Crystal  Symmetry  System  Functional  Remark  Result  experimental value
Zr₀.₆₇La₀.₁₄B₀.₁₉ metallic glass  -  -  r2SCAN meta-GGA  a learned potential made the glass  Kubo-Greenwood resistivity at 300 K 171 μΩ cm  -
ErIrSi  Pnma  (100) facet, top layer 2 Er, then Ir  r2SCAN meta-GGA  -  electron work function 3.28 eV  -
C12H8AgN3O5  P-1  -  r2SCAN+rVV10  -  mean Bader effective charge Q_B of Ag 0.71 e; mean Bader effective charge Q_B of C 0.29 e; mean Bader effective charge Q_B of O -0.82 e; mean Bader effective charge Q_B of N -0.55 e; mean Bader effective charge Q_B of H 0.19 e  -
BaSrAlNbO6  F-43m  -  r2SCAN meta-GGA  -  isotropic shear modulus μ (Hill approximation) 112.7 GPa; E_VRH 279.9 GPa; highest Γ-point phonon frequency of the simulation cell 801.9 cm⁻¹; Poisson's ratio (Hill) 0.242; longitudinal sound velocity v_l (polycrystalline) 7.444 km/s; transverse sound velocity v_t of the polycrystalline aggregate 4.344 km/s  -
SrGaAlS₄  P4/nbm  conduction-band electrons  HSE06 with spin–orbit coupling  -  Seebeck coefficient (1e+18 cm⁻³ doping, 600 K) -470 μV/K; Seebeck coefficient (1e+19 cm⁻³ doping, 600 K) -276 μV/K; Seebeck coefficient (1e+20 cm⁻³ doping, 600 K) -111 μV/K  -
Ag2ZnIn2S5  Cm  -  r2SCAN meta-GGA  -  electron Fröhlich coupling constant 0.391; polaronic binding energy of a conduction electron 14 meV; polaron-renormalized electron effective mass 0.16 m₀; Frohlich coupling strength for holes 1.11; binding energy E_pol of a hole polaron 39 meV; polaron-renormalised hole mass 1.1 m₀  -
Co₅Ni₃Pd₂  Amm2  -  OFR2  -  net spin moment 1.15 μB per atom  -
Sr₂TmReO₆  Fm3̄m  -  r2SCAN meta-GGA  -  plasma frequency ω_p 2.04 eV; r.m.s. Fermi speed 2.62 ×10⁵ m/s; bulk resistivity × electron mean free path 32.1 ×10⁻¹⁶ Ω m²; spin polarisation of the current 100 %  -
MnSnF₆  Fm3̄m  -  r2SCAN+U  -  mean-field estimate of the ordering temperature 14 K; T_CW -43 K; bandwidth of the spin-wave dispersion 3.0 meV; maximum magnon velocity v_max 1.8 km/s  -
Pd₄AgAu₂  P1  -  r2SCAN meta-GGA  -  Pd 4d electron count per atom (filled states) 9.4; palladium 4d band centre (filled states only, Fermi level at zero) -2.04 eV; Ag 4d electron count per atom (filled states) 9.8; silver 4d band centre (filled states only, Fermi level at zero) -4.15 eV; Au 5d electron count per atom (filled states) 9.7; gold 5d band centre (filled states only, Fermi level at zero) -3.94 eV  -
PbCrO4  P21/c  -  BLYP  -  bulk modulus K 19 GPa  bulk modulus = 57 GPa (powder, 295 K, X-ray diffraction in a diamond cell)
paraelectric Sn₂P₂S₆  -  temperature: 300 K  r2SCAN meta-GGA  -  κ_L,a 0.63 W/(m K); b-axis lattice thermal conductivity 0.39 W/(m K); phonon thermal conductivity parallel to c 0.51 W/(m K)  Sn2P2S6 (Pc): thermal conductivity = 0.5 W/(m K) (single crystal, 298 K, component along Cartesian axis 1)
Pr₂Zn₁₇  R3̄m  -  r2SCAN meta-GGA  -  Fermi-level DOS projected onto Pr 5d orbitals (per eV per Pr atom) 0.64; Fermi-level DOS projected onto Zn 3d orbitals (per eV per Zn atom) 0.005  -
Mn₄GaSiC₂  P6̄m2  -  r2SCAN meta-GGA  -  average interband ε₂ between 800 and 2500 nm 29  -
C₆H₆N₂O₂  Pna2₁  2 GPa  DSH  -  calculated energy band gap 5.33 eV  -
Mo₂Ru₃Ga  P4/mmm  -  r2SCAN meta-GGA  -  unscreened Drude plasma frequency ħω_p 6.60 eV; minimum unscreened plasma energy over polarizations 4.65 eV; solar absorptance at zero transmittance 35 %; light transmittance τ_v of a 10 nm layer 11 %; spectral width of the hyperbolic regime 0.00 eV; average interband ε₂ between 800 and 2500 nm 34  -
MgAu₇Ga₂Bi₂  C2/m  -  r2SCAN meta-GGA  -  bandgap calculated with spin–orbit coupling (SOC) 0.00 eV  -
RbKSe  F4̄3m  -  HSE06 hybrid DFT  -  calculated energy band gap 2.82 eV  -
C₁₀H₁₄O₅  P1̄  -  r2SCAN+rVV10  -  hole mass 17° off [11̄0] 6.7 m₀; effective mass of holes at 17° to the ab-plane normal 15 m₀; hole mass 10° off [110] 42 m₀  -
LaYZn2Ge2  P63/mmc  -  r2SCAN meta-GGA  -  transition temperature T_c calculated with μ* set to 0.10 0.00 K; transition temperature T_c calculated with μ* set to 0.16 0.00 K  -
Ba₂LaRu₀.₂₅Bi₀.₇₅O₆  P1̄  random substitutional alloy  r2SCAN meta-GGA  -  mean Ru–O NN distance 1.98 Å; mean Bi–O NN distance 2.11 Å  -
orthorhombic SnSe  Pnma  substitutional F on the Se site  r2SCAN+rVV10 with HSE06 band edges  further charges may be stable  (0/+1) level relative to the valence band maximum 1.04 eV; (0/+1) level's depth below the conduction band minimum 0.00 eV  -
orthorhombic CaZrO3  Pnma  ion: Cu, by: interstitial, directions: 1  a search for hops corrected in HSE06 (with a learned potential, which alone relaxed some or all structures)  -  HSE06 migration barrier of interstitial Cu along the lowest-energy path 0.45 eV  -
YTaO₄  P2₁/c  -  r2SCAN meta-GGA  -  calculated energy band gap 4.32 eV  YTaO4 (phase not stated): optical gap = 5.1 eV (undoped, absorption and luminescence spectra)